Computed values

hexagonal Re(0001) on L10 MnPt(101) / r2SCAN+rVV10 / ideal work of separation (W_sep) 4.64 J m-2 / shortest nearest-neighbor distance across the interface 2.79 Å / contact potential difference (CPD) 0.0806 eV
tantalum hemicarbide (R-3m) / DFT (LDA) / V/N 13 A^3/atom [measured: Ta2C (P-3m1): volume 13.77 Å³/atom (293 K, diffraction)]
AgCdGaTe3 (Cm), 300 K / r2SCAN+rVV10 / phonon frequency below which 50% of the heat is carried for a grain size of 100 nm 33 cm-1 / phonon frequency below which 90% of the heat is carried for a grain size of 100 nm 87 cm-1
GdCmS3 (Pnma) / DFT (r2SCAN) / total magnetic moment 0.00 μB per formula unit
C-type scandia, O vacancy migration, ion charge: -2, path: the easiest / HSE06 on a learned potential's paths / activation barrier for hopping 0.94 eV
Y3AlVS7 (P6_3), 600 K / DFT (r2SCAN) / median mean free path of heat carriers 16 nm / thermal-conductivity-weighted median phonon group velocity 2.8 km s⁻¹ / median relaxation time τ of the heat carriers 4.7 ps
L12 MnNi3 (Pm-3m), +1% uniaxial strain along [110] / DFT-PBEsol (remark: without LO-TO splitting) / highest-frequency Γ mode without LO–TO splitting 300 cm-1
Cr2MnZn (P4mm) / DFT (r2SCAN) / largest sphere-integrated spin magnetisation 3.80 Bohr magnetons